DFT results

HSE06+SOC predicts that holes in PbCdK2 (Cmcm) has a thermopower S with 1e+18 carriers/cm³ at 300 K of 609 μV/K, a thermopower S with 1e+19 carriers/cm³ at 300 K of 415 μV/K, a thermopower S with 1e+20 carriers/cm³ at 300 K of 223 μV/K and a thermopower S with 1e+21 carriers/cm³ at 300 K of 75 μV/K.
HSE predicts that B7PAs2Sb4 (R3m) has a calculated bandgap of 1.1 eV.
r²SCAN predicts that Co3W2P (P63/mmc) has an Im ε_inter at ħω = 0.5 eV of 64, an Im ε_inter at ħω = 0.75 eV of 59, an Im ε_inter at ħω = 1 eV of 48, an Im ε_inter at ħω = 1.25 eV of 49, an Im ε_inter at ħω = 1.5 eV of 44 and an Im ε_inter at ħω = 2 eV of 24.
r²SCAN+rVV10 predicts that Na2S5(110) (Pnma) on GaAs(100) (F-43m), coincidence cell 2 has an interfacial work of separation of 0.523 J m-2, a closest atomic contact across the interface of 2.28 Å and an interface dipole of -0.832 eV.
r²SCAN predicts that PtPd6Zr (P4/mmm) has a Zr 4d contribution to N(EF) in states per eV per Zr atom of 0.44, a Pd 4d contribution to N(EF) in states per eV per Pd atom of 0.62 and a Pt 5d contribution to N(EF) in states per eV per Pt atom of 1.31.
r²SCAN gives Cr3Al2CuS8 (R3m) a conduction-band effective mass of 1.00 m_e.
r²SCAN+SOC predicts that Ga2Co2Ba (Fddd) has an orbital moment of Co for c-axis magnetisation of 0.079 Bohr magnetons and an orbital contribution to the Co magnetic moment with spins oriented along the a axis of 0.066 Bohr magnetons.
r²SCAN predicts that Sc2Rh5B2Sb (P4/mbm) has an abs(CQ) for B of 0.557 MHz, a highest zero-field quadrupole resonance frequency of the B nuclei of 0.284 MHz, an EFG Vzz (Sb) of 8.38 ×10²¹ V/m², a Sb quadrupolar asymmetry parameter ηQ of 0.00, an abs(CQ) for Sb of 110 MHz and a highest zero-field quadrupole resonance frequency of the Sb nuclei of 33.0 MHz.
r²SCAN predicts that Mg2LaH7 (P41212) has a u_rms,∥c(La, 298 K) of 0.075 Å, a root-mean-square displacement of lanthanum perpendicular to the c axis at 298 K of 0.072 Å, a u_rms,∥c(Mg, 298 K) of 0.101 Å, a root-mean-square displacement of magnesium perpendicular to the c axis at 298 K of 0.090 Å, a u_rms,∥c(H, 298 K) of 0.154 Å and a root-mean-square displacement of hydrogen perpendicular to the c axis at 298 K of 0.150 Å.
r²SCAN+SOC predicts that holes in Sn3O4 (P42/mbc) has a thermopower S with 1e+18 carriers/cm³ at 300 K of 633 μV/K, a thermopower S with 1e+19 carriers/cm³ at 300 K of 436 μV/K, a thermopower S with 1e+20 carriers/cm³ at 300 K of 245 μV/K and a thermopower S with 1e+21 carriers/cm³ at 300 K of 89 μV/K.
r²SCAN gives Sr2TiRuO6 (P4/mmm) a Sr 4d contribution to N(EF) in states per eV per Sr atom of 0.012, a Ti 3d contribution to N(EF) in states per eV per Ti atom of 0.040, a Ru 4d contribution to N(EF) in states per eV per Ru atom of 0.77 and an O 2p contribution to N(EF) in states per eV per O atom of 0.056.
r²SCAN predicts that Zn2Au3Sc (P-3m1) has a 3d orbital population per Sc atom (occupied states) of 2.0, a scandium 3d band centre (filled states only, Fermi level at zero) of -2.67 eV, a 5d orbital population per Au atom (occupied states) of 9.7, a gold 5d band centre (filled states only, Fermi level at zero) of -5.09 eV, a 3d orbital population per Zn atom (occupied states) of 10 and a zinc 3d band centre (filled states only, Fermi level at zero) of -7.74 eV.
r²SCAN gives Ag5SrGe2 (Immm) an average Bader volume per Sr atom of 19.9 Å³, an average Bader volume per Ag atom of 20.8 Å³ and an average Bader volume per Ge atom of 20.4 Å³.
r²SCAN predicts that CuBi5S8 (C2) has a phonon free energy Fph(50 K) of 26 meV/atom, a phonon free energy Fph(100 K) of 20 meV/atom, a phonon free energy Fph(200 K) of -5 meV/atom, a phonon free energy Fph(298 K) of -40 meV/atom, a phonon free energy Fph(600 K) of -193 meV/atom and a phonon free energy Fph(1000 K) of -455 meV/atom.
MACE-MPA-0 (machine-learned potential) gives RuW5N6 (P-6m2) a formation enthalpy of -0.1 eV per atom.
r²SCAN predicts that Ga2Ag5 (010) (C2/c) has a r²SCAN adsorption energy E_ads of molecularly adsorbed H2O of -0.32 eV.
HSE predicts that 1T-PdSe2 (P-3m1) has a density of states within about 0.4 eV of the Fermi energy of 0.276 states/eV per atom and a maximum zone-centre phonon frequency ω_max of the modelled cell of 246.7 cm-1.
GGA-PBEsol gives Al2Cd2Hf8N5 (P3m1) a net magnetization of 0.0 Bohr magnetons per atom.
vdW-DF-cx predicts that GaAu2PtSc4 (R-3m) (at the lattice parameters of Sc4PtCu2Ga) has a density of states within about 0.2 eV of the Fermi energy of 0.665 states/eV per atom.
r²SCAN+rVV10 predicts that CdSnSb2 (I-42d) has a K/μ of 2.24, a compressional wave velocity of 3.54 km/s, a transverse elastic wave velocity vt of 1.87 km/s, an average sound velocity of 2.09 km/s, a Debye temp. of 191 K and a minimum phonon thermal conductivity of 0.38 W/(m·K).
HSE predicts that Y on Hf's site next to interstitial H in HfZrO4 (Pc) (an ordered alloy) (remark: the host may rearrange around Y_Hf(+1)) has a binding energy for Fermi level at the host's own trapped hole's level (energy released on pairing) of -0.06 eV.
r²SCAN+SOC predicts that holes in ordered BeSn0.5Ge0.5P2 (I-4) has a thermopower S with 1e+18 carriers/cm³ at 300 K of 456 μV/K, a thermopower S with 1e+19 carriers/cm³ at 300 K of 269 μV/K, a thermopower S with 1e+20 carriers/cm³ at 300 K of 120 μV/K and a thermopower S with 1e+21 carriers/cm³ at 300 K of 41 μV/K.
r²SCAN gives AlMnSi (Fdd2) a ρ of 5.11 g/cc and an energy of cohesion of 4.06 eV per atom.
r²SCAN+rVV10 predicts that In4CdP4Se (R3m) (T = 600 K) has a median phonon mean free path for heat conduction of 40 nm, a median phonon group velocity (heat-carrying modes) of 2.1 km/s and a median τph (heat carriers) of 20 ps.
r²SCAN gives URuSb (P-62m) a 5s orbital population per Sb atom (occupied states) of 1.4, an antimony 5s band centre (filled states only, Fermi level at zero) of -10.30 eV, a 5p orbital population per Sb atom (occupied states) of 3.1 and an antimony 5p band centre (filled states only, Fermi level at zero) of -3.87 eV.
HSE gives Sn2Hf3S3Se7 (P3m1) a calculated lowest direct band-gap energy E_dir of 1.681 eV.
r²SCAN gives VGe2 (Fddd) (remark: metallic, and in good metals electrons carry most of the heat) a K/μ of 2.00, a compressional wave velocity of 5.57 km/s, a transverse elastic wave velocity vt of 3.05 km/s, an average sound velocity of 3.40 km/s, a Debye temp. of 404 K and a minimum phonon thermal conductivity of 1.0 W/(m·K).
r²SCAN+rVV10 predicts that Ni3Sn4(001) (C2/m) on Mg3NF3(100) (Pm-3m) has a closest atomic contact across the interface of 2.32 Å and an interface dipole of 1.36 eV.
r²SCAN predicts that RuSr2IO6 (P21/c) has a ρ of 5.67 g/cc, an E_hull (compound itself excluded from the hull) of 128 meV/atom and an energy of cohesion of 4.57 eV per atom.
r²SCAN gives Cr2P5O16 (001) (P2/c) (terminated by O over O and P) a work function of 8.3 eV.
r²SCAN+rVV10 gives P4O6S4 (I-4c2) a volume per atom of 19 Å³/atom. Measurements on P4O6S4 (I-4c2) find a volume of 19.88 Å³/atom (diffraction).
r²SCAN predicts that Zr5Sc (Cmmm) has a C_abs/V of a small sphere in water (400–700 nm) of 16 μm²/μm³ and a C_abs/V of a small sphere in water (700–1350 nm) of 4.7 μm²/μm³.